Calculated properties

r²SCAN run on CoGe2 (Pnnm, no. 58), in the IrGe2 lattice finished: calculated energy band gap = 0.00 eV; vs measured: unstrained CoGe2 (phase not stated): band gap = 0 eV (metallic, no gap)
HSE run on TaV2TiC4 (Pmm2, no. 25) finished: calculated energy band gap = 0.00 eV
GW (G₀W₀@r²SCAN) run on In2GeTe (I-42d, no. 122), start: r²SCAN finished: calculated energy band gap = 0.31 eV
HSE run on SnScBa2Se5 (Cmc21, no. 36) finished: calculated energy band gap = 0.00 eV
HSEsol run on BiAuCaSe3 (P21/m, no. 11), (010) face, thickness t = 6.0 Å finished: calculated energy band gap = 2.51 eV
HSE run on Pb5S2Se3 (Immm, no. 71) finished: calculated energy band gap = 0.80 eV
HSE run on cubic CsPbBr3 (Pm-3m) finished: calculated energy band gap = 2.31 eV
GW (G₀W₀@r²SCAN) run on Al2Mg2CaN4 (Cm, no. 8) finished: calculated energy band gap = 3.93 eV
r²SCAN run on GaSc4SbN (Cmcm, no. 63) finished: calculated energy band gap = 0.00 eV
r²SCAN+rVV10 run on ScAsS3 (Pnma, no. 62), ISPIN = 1 finished: calculated energy band gap = 1.04 eV
HSE run on AuRbO2 (Cmcm, no. 63) finished: calculated energy band gap = 3.29 eV
HSE12 run on Fe2CaSi2 (I4/mmm, no. 139), ε = +2% along [100], all other strain components zero finished: calculated energy band gap = 0.00 eV
GGA-PBEsol run on Al4NiTi (Amm2, no. 38) finished: calculated energy band gap = 0.00 eV
WC run on PNO (Cc, no. 9) finished: calculated energy band gap = 5.12 eV
HSE run on InCoHf2 (P4/mmm, no. 123), AFM, alternating (001) planes finished: calculated energy band gap = 0.00 eV
mTASK run on BaCrO4 (I41/a), at 5 GPa finished: calculated energy band gap = 3.42 eV; vs measured: BaCrO4 (Pnma) at ambient pressure: band gap = 2.63 eV
HSE run on Ag3GdCl6 (C2, no. 5) finished: calculated energy band gap = 3.80 eV
HSE run on BaTeCl6 (C2/m) finished: calculated energy band gap = 2.68 eV
sX-LDA run on Ti3S4Te2 (P-3m1) finished: calculated energy band gap = 0.00 eV
r²SCANh run on CdKRbO2 (I4mm, no. 107), +3% (001) biaxial strain, out-of-plane dimension fixed finished: calculated energy band gap = 2.73 eV
r²SCAN+rVV10 run on Ag2SbSe3 (Pnma, no. 62) finished: calculated energy band gap = 0.00 eV
HSE run on CsFe4HC13O13 (Cc) finished: calculated energy band gap = 2.68 eV
r²SCAN+D3(BJ) run on ZnRhSr2 (R3m, no. 160) finished: calculated energy band gap = 0.00 eV
HSE run on Y2TmTl3S6 (C2/m, no. 12) (remark: 4f levels left out) finished: calculated energy band gap = 1.98 eV
HSE run on NiFe2Ti3P6O24 (P1, no. 1) finished: calculated energy band gap = 2.41 eV
r²SCAN+rVV10 run on PtSeO3 (P21/m, no. 11) finished: calculated energy band gap = 2.00 eV
MS-PBEl run on AuMoZr2 (Fm-3m, no. 225), biaxially strained by +2% in the (001) plane finished: calculated energy band gap = 0.00 eV
HSE run on Mn2TlSe4 (P2/m, no. 10) finished: calculated energy band gap = 0.00 eV
GFN1-xTB (tight binding) run on Si (Ia-3, no. 206), -1.2% [111] uniaxial strain finished: calculated energy band gap = 0.00 eV; vs measured: unstrained Si (Ia-3): band gap = 0.03 eV (far-infrared transmission)
HSE run on C10H14MnO12 (C2/c, no. 15) finished: calculated energy band gap = 3.85 eV
HSE run on ThMgN2 (Pnma, no. 62) finished: calculated energy band gap = 1.16 eV
HSE run on RhAsSe (Pca21, no. 29) finished: calculated energy band gap = 1.46 eV